Simulation summary

Q: What does DFT (r2SCAN) give for LaO6OsSr2 (P21/c)?
A: The average volume per atom is 15 Å³/atom.

Task: estimate the DFT (r2SCAN) result for Zr6FeRu5 (Immm).
Answer: average volume per atom 17 Å³/atom

Task: estimate the DFT (r2SCAN) result for MgPb3SnTe5 (R3m) (R3m order with 7% unlike pairs).
Answer: average volume per atom 33 Å³/atom

Q: What does DFT (r2SCAN) give for Ba2Ge3Zn (Fmmm)?
A: The average volume per atom is 27 Å³/atom.

Task: estimate the hybrid DFT (HSE06) result for Bi2Mn4O9 (C2/c).
Answer: average volume per atom 12 Å³/atom

Q: What does PBEsol+D3 give for H3S2 (P1) (at 1.5 GPa)?
A: The average volume per atom is 12 Å³/atom.

Task: estimate the DFT (r2SCAN) result for α-boron trioxide (P3121).
Answer: average volume per atom 9 Å³/atom
In experiments on it, the volume is 9.05 Å³/atom (diffraction).

Task: estimate the rev-vdW-DF2 result for HfSe5Te5Zr4 (P3m1) (ε_[1-100] = -1.5%, uniaxial).
Answer: average volume per atom 27 Å³/atom

Task: estimate the SCAN result for rock salt barium telluride (Fm-3m).
Answer: average volume per atom 44 Å³/atom
In experiments on it, the volume is 42.62 Å³/atom (diffraction).

Task: estimate the DFT (r2SCAN) result for Ge2S3Te (C2).
Answer: average volume per atom 27 Å³/atom

Q: What does r2SCAN+rVV10 give for Ag2WBr6 (R-3)?
A: The average volume per atom is 27 Å³/atom.

Q: What does DFT (r2SCAN) give for CoNi2PtTi2Zn2 (C222)?
A: The average volume per atom is 13 Å³/atom.